Calculated properties

Formula  Space group  System  Theory  Volume [Å^3/atom]  lab value
Pt1 Ta4  C2/m  -  SG4  17.0  -
Pt1 S7 Sn3 Te1  R3m  uniaxial [0001] strain of +1%  r2SCAN  24.5  -
Al6 Hg1 O14 Sr4  I-42m  -  r2SCAN  16.6  -
Mg17 Rh1 Zn11  Cm  -  r2SCAN  18.0  -
Al2 Cr3 Cu1 Se8  R3m  -  r2SCAN  20.7  -
Li3 Sb1  Pm-3n  -  r2SCAN  17.9  Li3 Sb1 (Fm-3m): volume = 17.64 Å³/atom (diffraction)
Bi2 In2 La1  Cmcm  -  r2SCAN+rVV10  29.6  -
Ba1 O2 Zn1  Pnma  -  PET-OMAD-S (machine-learned potential)  16.0  Ba1 O2 Zn1 (P3121): volume = 17.00 Å³/atom (diffraction)
Li2 Np1 Pb1 Se4  P2/m  -  r2SCAN  24.8  -
Al2RuO5  C2/c  -  r2SCAN+U  9.3  -
Pd1 Pt1 Si2  P4mm  uniaxial [100] strain of +0.5%  HSE03  14.3  -
Nb1 V2 W3  C2/m  -  r2SCAN  15.3  -
Ag1 Cu2 Ir2 Nb2 Ru1  Pmmm  superlattice, 1/1 stacking  PBEsol  14.4  -
Cu1 Ge1 Sr1  I4_1md  -  r2SCAN  22.9  -
Cs2 S4 Sc1 Tl1  Fddd  -  r2SCAN+rVV10  33.7  -
brannerite-type ZnV2O6  C2/m  -  r2SCAN  11.1  ZnV2O6 (C2): volume = 11.07 Å³/atom (diffraction)
Cu1 Si2 V2  P4/mbm  -  r2SCAN  12.8  -
Ag2 Ge1 In2 S6  Cc  -  r2SCAN  23.6  -
Cd1 Mg1 P4 Si2  I-4  -  HISS  20.8  -
Hf1 Mn4 Mo1  F-43m  -  PBEsol  12.7  -
Zr10FeSb5  I422  -  r2SCAN  21.7  -
Br6 Ge1 Rb1 Sc1  P312  -  r2SCAN  36.7  -
Rh1 Ti2  I4/mmm  uniaxial [001] strain of -3%  rev-vdW-DF2  15.0  -
At2 Eu2 Se1  R-3m  -  r2SCAN+rVV10  37.9  -